| Compound | Space group | System | Theory | Remark | Result | experimental value |
|---|---|---|---|---|---|---|
| non-crystalline Si33.5B6Ca3.4O12.6N44.5 | - | - | r2SCAN+rVV10 | a learned potential made the glass | clamped-ion relative permittivity 3.66; static permittivity εs 8.43 | - |
| NdCuS2 | P2_1/c, No. 14 | Tb atom occupying a Nd lattice site (Tb_Nd), at the defect's most favorable μ limit | r2SCAN with HSE06 band edges | - | formation energy (charge +2, Fermi level at VBM) 1.01 eV; formation energy (charge 0, Fermi level at VBM) 0.06 eV | - |
| Ca2In | I4/mmm, No. 139 | - | optB88-vdW | - | average volume per atom 33 A^3/atom | Ca2In (Pnma): volume = 32.53 Å³/atom (diffraction) |
| RhPt | P4/mmm | - | r2SCAN | - | ratio of absorption cross-section to particle volume for a small sphere suspended in water at wavelengths of 400 to 700 nm 7.7 μm²/μm³; ratio of absorption cross-section to particle volume for a small sphere suspended in water at wavelengths of 700 to 1350 nm 1.5 μm²/μm³ | - |
| PrAuAl | Pnma, No. 62 | - | r2SCAN | - | perceptual lightness L* 77; a* (CIELAB colour) 4; colour coordinate b* 10; CIELAB chroma C* 10 | - |
| Hf3TiPd2 | P4mm | -1.6% biaxial strain in the (001) plane | PBEsol | without LO-TO splitting | highest phonon wavenumber at q = 0 (without LO–TO splitting) 261 cm-1 | - |
| Ca2YTaN4 | P2/m, No. 10 | - | r2SCAN | - | energy above the convex hull 60 meV/atom; cohesive energy Ec 5.96 eV/atom; ρ 6.31 g/cm^3; ΔEf with SOC -1.538 eV/atom | - |
| C20H24CuN2O4 | P-1, No. 2 | - | r2SCAN+rVV10 | - | B/G ratio 2.14; speed of sound (longitudinal) 4.17 km s⁻¹; sound velocity vT (shear mode) 2.23 km s⁻¹; vm 2.50 km s⁻¹; Debye temperature TD 366 K; minimum phonon thermal conductivity 1.2 W m-1 K-1 | - |